First-principles data

SrMnO3 (space group C2/c) | HSE06 | calculated energy gap: 3.97 eV; vs lab value: SrMnO3 (4H hexagonal perovskite, P63/mmc): band gap = 2.5 eV (film, UV-Vis transmission)
AgScTe2 (space group P2/m) | r2SCAN+rVV10 shifted to the HSE06 gap | calculated E_onset − Eg: 0.63 eV | direct-transition absorption onset at α = 10 × 10⁴ cm⁻¹: 1.81 eV | direct absorption coefficient at 589 nm: 22 per μm | ideal solar cell efficiency for a 0.5 μm thick absorber with direct absorption only: 16.4 %
amorphous Zr18.4Al12.5Ta3.8O65.2 | r2SCAN+rVV10 (remark: a learned potential made the glass) | Cahill-Watson-Pohl minimum thermal conductivity at room temperature: 1.1 W/(m·K) | Cahill–Pohl κ_min(T → ∞): 1.3 W/(m·K) | longitudinal elastic wave speed: 5.96 km/s | transverse sound speed cT: 3.19 km/s
NdPtAl (space group Pnma) | r2SCAN | highest phonon energy ħω_max: 34 meV